Computed values

| formula | symmetry | case | method | remark | result | experiment |
|---|---|---|---|---|---|---|
| KNpCl6 | P-31c | - | r²SCAN+rVV10 | - | E_hull 21 meV atom⁻¹; E_coh per atom 3.71 eV/atom; density ρ 3.30 g/cm^3; ΔH_f (incl. SOC) -1.980 eV/atom | - |
| AlB2-type TiB2 | - | (10-10) in-plane biaxial strain of +2.4%, no out-of-plane cell relaxation | DFT-r2SCAN | - | mean NN distance 1.967 angstrom; shortest B nearest-neighbour distance 1.750 angstrom; maximum first-shell bond length around boron 1.776 angstrom | - |
| La3AgGeTe7 | P63 | - | r²SCAN+rVV10 | - | avg. Bader charge (Ag) 0.00 e; avg. Bader charge (La) 1.74 e; avg. Bader charge (Ge) 0.44 e; avg. Bader charge (Te) -0.81 e | - |
| ordered AgI0.5Br0.5 | I-42d | - | r²SCAN+rVV10 | - | electron DOS effective mass 0.22 m_0; N_C (300 K) 2.5e+18 per cm³; CB1–CB2 separation 2.48 eV; hole eff. mass 1.1 m_0; hole DOS mass m_dh 2.4 m_0; N_v at 300 K 9.1e+19 per cm³ | - |
| Gd3Lu13O24 | C2 | - | DFT-r2SCAN | - | fully spin-polarised energy range at the top of the valence band 0.04 eV; energy separation between the spin-up and spin-down conduction band minima 0.00 eV | - |
| Zr4GaSiC2 | P-6m2 | +2.4% biaxial strain parallel to (10-10) | PET-OMat-S (machine-learned potential) | - | atomic volume 17.2 Å^3/atom | - |
| Al4PAs2Sb | I-42m | +2% uniaxial deformation along [100] | DD-RSH-CAM | - | calculated lowest direct bandgap 1.740 eV | - |
| Ag3PSe4 | Pmn21 | - | DFT-r2SCAN | signs depend on the cell's orientation | ionic contribution to the electro-optic coefficient r33 2.88 pm/V; ionic contribution to the electro-optic coefficient r23 -1.72 pm/V; ionic contribution to the electro-optic coefficient r13 -1.42 pm/V; ionic contribution to the electro-optic coefficient r51 -1.04 pm/V; ionic contribution to the electro-optic coefficient r42 -0.26 pm/V | - |
| Rb2PbHgO4 | C2 | - | DFT-r2SCAN | - | r²SCAN bandgap excluding SOC 1.46 eV | - |
| Pt3Co on amorphous Al2O3 | - | - | r²SCAN with HSE06 band edges | a learned potential made the glass; doubtful | hole barrier height 3.263 eV | - |
| Ba2Pd6AgB | R-3m | - | DFT-r2SCAN | - | electric field gradient (EFG) V_zz at barium nuclei -0.23 ×10²¹ V/m²; quadrupole asymmetry parameter for barium 0.00; absolute value of the nuclear quadrupole coupling constant of barium 1.32 MHz; max. NQR freq. (Ba) 0.659 MHz; electric field gradient (EFG) V_zz at palladium nuclei -7.07 ×10²¹ V/m²; quadrupole asymmetry parameter for palladium 0.38 | - |
| Ca2MgRuO6 | P21/c | - | DFT-r2SCAN | - | electric field gradient (EFG) V_zz at calcium nuclei -2.03 ×10²¹ V/m²; quadrupole asymmetry parameter for calcium 0.21; absolute value of the nuclear quadrupole coupling constant of calcium 2.00 MHz; max. NQR freq. (Ca) 0.428 MHz; electric field gradient (EFG) V_zz at magnesium nuclei -0.32 ×10²¹ V/m²; quadrupole asymmetry parameter for magnesium 0.80 | - |
| C2H6Zn | P21/c | - | r²SCAN+rVV10 | - | electron effective mass m* 1.20 m_0 | - |
| wurtzite CdTe | P63mc | - | HSEsol | - | calculated E_g 1.55 eV | CdTe (wurtzite, P63mc): band gap = 1.53 eV (nanostructure, micro-photoluminescence) |
| MgGeTeO6 | P42nm | - | r²SCAN+rVV10 | - | density ρ 5.79 g/cm^3; decomposition energy ΔE_d (compound minus competing phases) 2 meV atom⁻¹; E_coh per atom 4.69 eV/atom | - |
| sapphire (Al2O3) | - | carbon–lanthanum defect pair (C_Al–La_Al) | DFT-r2SCAN | - | E(2+/+) - E_VBM 0.53 eV; E(+/0) - E_VBM 3.61 eV; E(0/-) - E_VBM 4.22 eV; E(-/2-) - E_VBM 4.97 eV | - |
| SnBr4·5H2O | C2/c | - | r²SCAN+rVV10 | - | mean Bader basin volume V_Bader of Sn 13.1 Å3; mean Bader basin volume V_Bader of O 16.8 Å3; mean Bader basin volume V_Bader of H 1.9 Å3; mean Bader basin volume V_Bader of Br 37.8 Å3 | - |
| BeTe | F-43m | - | PBEsol, with the gap widened to HSE06's | - | electronic part of the relative permittivity after widening the bandgap to that of HSE06 6.8; static relative permittivity ε_r with the bandgap opened to match HSE06 7.7 | - |
| YCu2Ge2 | I4/mmm | - | DFT-r2SCAN | - | average linear coefficient of thermal expansion (CTE) at 100 K 10.1 ×10⁻⁶ K⁻¹; average linear coefficient of thermal expansion (CTE) at 200 K 13.4 ×10⁻⁶ K⁻¹; average linear coefficient of thermal expansion (CTE) at 300 K 14.3 ×10⁻⁶ K⁻¹; average linear coefficient of thermal expansion (CTE) at 400 K 14.6 ×10⁻⁶ K⁻¹; average linear coefficient of thermal expansion (CTE) at 500 K 14.8 ×10⁻⁶ K⁻¹; average linear coefficient of thermal expansion (CTE) at 700 K 15.0 ×10⁻⁶ K⁻¹ | - |
| Cd2HfO4 | C2/m | +1.5% biaxial strain parallel to (001) | DFT-HSE06 | - | lowest zone-center optical phonon frequency (negative if imaginary) 67.52 cm-1 | - |
| Fdd2 PtF4(010) on P21/c ZrO2(110) | - | - | r²SCAN+rVV10 | - | minimum distance across the interface d_min 2.04 angstrom | - |
| CsSmS2 | R-3m | - | r²SCAN+rVV10 | - | per-axis rms displacement of Cs atoms from equilibrium at 298 K 0.128 angstrom; per-axis rms displacement of Sm atoms from equilibrium at 298 K 0.088 angstrom; per-axis rms displacement of S atoms from equilibrium at 298 K 0.095 angstrom | - |
| Mn3CoSi | P213 | - | DFT-r2SCAN | - | B_0 131 GPa | - |
| AlB2(0001) deposited on Tb(0001) | - | - | r²SCAN+rVV10 | - | W_sep 4.25 J/m2; minimum distance across the interface d_min 2.42 angstrom; contact potential difference 2.68 eV | - |
| Ba3V2Se8 | R-3m | - | r²SCAN+rVV10 | - | mean Bader basin volume V_Bader of Ba 27.9 Å3; mean Bader basin volume V_Bader of V 10.6 Å3; mean Bader basin volume V_Bader of Se 34.5 Å3 | - |
| γ-Sn3N4 | - | - | r²SCAN+D4 | - | C33 288 GPa; C44 143 GPa; C66 143 GPa | - |
| CsCdNpTe3 | Cmcm | - | r²SCAN+rVV10 | - | μ_0M 0.20 T | - |
| CaMg2As2(0001) deposited on MoO3(100) | - | - | r²SCAN+rVV10 | - | W_sep 0.97 J/m2; minimum distance across the interface d_min 1.97 angstrom; interfacial dipole -2.45 eV | - |
| Ba4MgAg2 | P63/mmc | - | r²SCAN+SOC | - | electronic density of states near the Fermi level (within about 0.4 eV) 0.913 states/eV per atom | - |
| Ba2NdMoO6 | P-1 | - | r²SCAN+U | 4f levels left out | E_hull 4 meV atom⁻¹; density ρ 6.47 g/cm^3; net magnetic moment excluding 4f moments 0.00 μB per formula unit | - |
| Fr2RbVF6 | R-3m | - | r²SCAN+U | - | mean Bader basin volume V_Bader of Fr 38.6 Å3; mean Bader basin volume V_Bader of Rb 23.6 Å3; mean Bader basin volume V_Bader of V 7.7 Å3; mean Bader basin volume V_Bader of F 15.6 Å3 | - |
| Sr3WO6 | P21/c | - | DFT-r2SCAN | - | strongest IR peak position 308 cm-1; integrated molar absorption coefficient of the strongest IR band 1282 km/mol; sum of IR intensities 9988 km/mol; highest LO frequency of the IR-active modes 705 cm-1 | - |